Measured properties

## YNi2Ge2 (CeAl2Ga2 type, I4/mmm, 10 atoms per cell)
Experimental results
volume of the unit cell: 159.6 Å³, or 15.96 Å³ per atom

## HfNiSn (half-Heusler, F-43m, 12 atoms per cell, synchrotron powder XRD)
Experimental results
volume of the unit cell: 224.8 Å³, or 18.73 Å³ per atom

## Tb2Tl (P63/mmc, 6 atoms per cell, diffraction)
Experimental results
volume of the unit cell: 166.9 Å³, or 27.81 Å³ per atom

## BiCuSO (P4/nmm, 8 atoms per cell, powder XRD)
Experimental results
volume of the unit cell: 127.8 Å³, or 15.97 Å³ per atom

## Bi12TiO20 (I23, Z = 2, X-ray diffraction)
Experimental results
volume of the unit cell: 1057 Å³, or 16.02 Å³ per atom

## NaNi3P4H8NO16 (C2/c, 132 atoms per cell, diffraction)
Experimental results
volume of the unit cell: 1309 Å³, or 9.92 Å³ per atom

## KBF4 (cubic KClO4 type, F-43m, 24 atoms per cell, high-temperature form, at 300 C)
Experimental results
volume of the unit cell: 382.7 Å³, or 15.94 Å³ per atom

## Sm25Ni49P33 (P-6m2, Z = 1, diffraction)
Experimental results
volume of the unit cell: 1638 Å³, or 15.31 Å³ per atom